DFT results

r²SCAN run on LaRuSn (space group C2/m, No. 12) finished: interband ε2 (3 eV) = 15, interband ε2 (5 eV) = 10
HSE run on SnB₂O₃F₂ (space group P31m, No. 157), vacant oxygen site (Va_O) (remark: further charges may be stable) finished: transition level above valence band (+2/0) = 2.79 eV, transition level below conduction band (+2/0) = 3.01 eV, transition level above valence band (0/-2) = 4.65 eV, transition level below conduction band (0/-2) = 1.15 eV
r²SCAN+rVV10 run on CrW₂Te₂Se₄ (space group Pc, No. 7), T = 600 K finished: cubic forces at classical thermal displacements percent of harmonic = 20, four phonon percent of heat carrying phonons scattering = 9, tunnelling percent of conductivity = 1
r²SCAN run on Ca₃Pt₄Ga₂ (space group C2/m, No. 12) finished: electrons per atom (filled shells, Pt 5d) = 9.2, band centre from the Fermi level (filled shells, Pt 5d) = -3.29 eV, electrons per atom (filled shells, Ga 4s) = 1.4, band centre from the Fermi level (filled shells, Ga 4s) = -6.78 eV, electrons per atom (filled shells, Ga 4p) = 2.5, band centre from the Fermi level (filled shells, Ga 4p) = -3.23 eV
r²SCAN run on SrS₂O₇ (space group P1̄, No. 2) finished: energy above hull = 16 meV/atom, cohesive energy = 4.68 eV/atom, density = 2.32 g/cm³
r²SCAN+U+rVV10 run on Rb₃HgMn₂Cl₉ (space group P3̄m1, No. 164) finished: mean Bader basin volume (Rb) = 28.6 Å³, mean Bader basin volume (Hg) = 18.7 Å³, mean Bader basin volume (Mn) = 10.9 Å³, mean Bader basin volume (Cl) = 30.3 Å³
r²SCAN run on RbRhH₄ (space group P1̄, No. 2) finished: energy above hull = 27 meV/atom, cohesive energy = 2.84 eV/atom, density = 3.85 g/cm³
DD-RSH-CAM run on H₃PO₄ (space group Cm, No. 8), P = 1 GPa finished: computed band gap = 11.00 eV
GFN1-xTB (tight binding) run on WMo2S5Te (space group P3m1), +1% biaxial strain in the (0001) plane, other dimensions held (remark: doubtful: it relaxed to a cell whose proportions differ from the given one's by over 8%; without LO-TO splitting) finished: top optical phonon = 438 cm⁻¹
r²SCAN with spin–orbit coupling run on InSb2Se (space group C2/m), holes (remark: The undoped crystal's own electrons and holes change the coefficient by 10 μV/K or more up to 10¹⁹ per cm³ at 300 K, up to 10²⁰ at 600 K and up to 10²⁰ at 900 K, and the second set's often at heavier doping and lower temperature too. Those values hang on the overlap, and on giving electrons and holes the same relaxation time. r2SCAN can close a real gap. HSE06 gives these bands a gap of 0.17 eV) finished: Seebeck coefficient at 900 K (doping 1e+19 per cm³) = 29 μV/K, Seebeck coefficient at 900 K (doping 1e+20 per cm³) = 102 μV/K, Seebeck coefficient at 900 K (doping 1e+21 per cm³) = 50 μV/K
HSE run on ScAl₂Si (space group I4/mmm, No. 139) finished: bulk modulus = 96 GPa
HSEsol run on HfRh₃ (space group Pm3̄m, No. 221) finished: energy of formation = -0.93 eV per atom
HSE run on LaAc₂BiThO₄Te (space group P4/nmm, No. 129) finished: energy of formation = -2.97 eV per atom
r²SCAN+rVV10 run on NaPbCl3 (space group Cmcm) finished: electron density of states mass = 0.82 m_e, effective density of conduction states at 300 K = 1.8e+19 per cm³, distance to the next conduction band = 0.22 eV, hole mass = 1.0 m_e, hole density of states mass = 1.5 m_e, effective density of valence states at 300 K = 4.6e+19 per cm³
r²SCAN run on Sc₂ZrIr₉ (space group P4/mmm, No. 123) finished: width of hyperbolic range = 0.00 eV, mean interband ε2 from 800 to 2500 nm = 52
r²SCAN with HSE06 band edges run on zinc-blende GaAs (space group F4̄3m, No. 216), interstitial silver (Agᵢ), under the most favorable growth conditions for the defect finished: formation energy with Fermi level at valence band top (charge +1) = 1.50 eV, formation energy with Fermi level at valence band top (charge 0) = 2.85 eV
r²SCAN run on GdMg₂Ag (space group Fm3̄m, No. 225) finished: elastic constant (C11) = 69.9 GPa, elastic constant (C12) = 40.2 GPa, elastic constant (C44) = 26.9 GPa
r²SCAN run on Na₄AgAuAs₂ (space group C2/m, No. 12) finished: electron density of states mass = 0.55 m_e, effective density of conduction states at 300 K = 1e+19 per cm³, distance to the next conduction band = 0.19 eV, hole mass = 0.43 m_e, hole density of states mass = 2.2 m_e, effective density of valence states at 300 K = 8.3e+19 per cm³
r²SCAN run on Ca₂Sc₃Ge₃ (space group P6₃/mcm, No. 193) (remark: the magnetic order is undecided) finished: largest atomic moment = 0.12 μB, magnetisation = 0.06 T, size of the spin polarisation at Fermi level = 44 %
MACE-MPA-0 (machine-learned potential) run on Sr₈RuRh₃ (space group Pm3̄m, No. 221) finished: energy of formation = 0.00 eV per atom
r²SCAN run on La₂Fe₂O₅S₂ (space group C2/m, No. 12) finished: field gradient Vzz (S) = 27.0 ×10²¹ V/m², field gradient's asymmetry (S) = 0.08, quadrupole coupling size (S) = 45.2 MHz, highest NQR line (S) = 22.6 MHz
r²SCAN run on NiPt₃Ge₂ (space group Ibam, No. 72) finished: nearest neighbours (Pt–Ge) = 2.40 Å, nearest neighbours (Ni–Ge) = 2.41 Å
r²SCAN run on YRh₃Sn₂ (space group P6mm, No. 183) finished: unscreened plasma energy of free electrons = 4.49 eV, least unscreened plasma energy over polarisations = 3.00 eV, lowest plasmon = 11.31 eV, plasmonic quality −ε1/ε2 at 633 nm = 0.31, sunlight absorbed by an opaque piece = 44 %, daylight through a 10 nm film = 36 %
r²SCAN+rVV10 run on hexagonal WC(101̄0) on top of tetragonal SmSF(001) finished: shortest distance across = 1.83 Å, interface dipole = 0.46 eV
r²SCAN run on MnPdGe (space group P6̄2m, No. 189), neutral vacant palladium site (Va_Pd), in the palladium-rich limit finished: defect formation energy = 1.34 eV
GGA-PBEsol run on SrTiO3 (space group P21/m), +3% uniaxial strain along [001] finished: volume = 16.3 Å³ per atom [lab value: unstrained SrTiO3 (Pm-3m): volume 11.91 Å³/atom (diffraction)]
r²SCAN run on Sr₃MgIr₈ (space group R3m, No. 160) finished: colour CIELAB (L*) = 87, colour CIELAB (a*) = 0.00, colour CIELAB (b*) = 3, colour CIELAB (C*) = 3
r²SCAN+U+rVV10 run on Cs₃RbMn₂Cl₈ (space group P3̄m1, No. 164) finished: energy of formation = -1.98 eV per atom
r²SCAN run on KPt6AgB2 (space group P6/mmm) finished: field gradient Vzz (K) = 2.79 ×10²¹ V/m², field gradient's asymmetry (K) = 0.00, quadrupole coupling size (K) = 4.07 MHz, highest NQR line (K) = 2.04 MHz, field gradient Vzz (Ag) = 11.2 ×10²¹ V/m², field gradient's asymmetry (Ag) = 0.00
r²SCAN and r²SCAN+rVV10 run on SrAu₂GeSe₂S₂ (space group C2, No. 5) finished: electronic permittivity = 6.76, ionic permittivity = 8.49, refractive index = 2.60, birefringence = 0.363, reflectance below the gap = 0.197, electronic polarisability = 31.6 Å³ per formula unit
r²SCAN run on MoFeNiPt (space group I-4m2) finished: unscreened plasma energy of free electrons = 3.90 eV, least unscreened plasma energy over polarisations = 3.39 eV, sunlight absorbed by an opaque piece = 37 %, daylight through a 10 nm film = 14 %, width of hyperbolic range = 0.00 eV, mean interband ε2 from 800 to 2500 nm = 50
r²SCAN+rVV10 with HSE06 band edges run on BaPdTe (space group I4₁md, No. 109), nitrogen atom occupying a tellurium lattice site (N_Te), under the most favorable growth conditions for the defect finished: formation energy with Fermi level at valence band top (charge +1) = 2.95 eV, formation energy with Fermi level at valence band top (charge 0) = 2.77 eV, formation energy with Fermi level at valence band top (charge -1) = 3.42 eV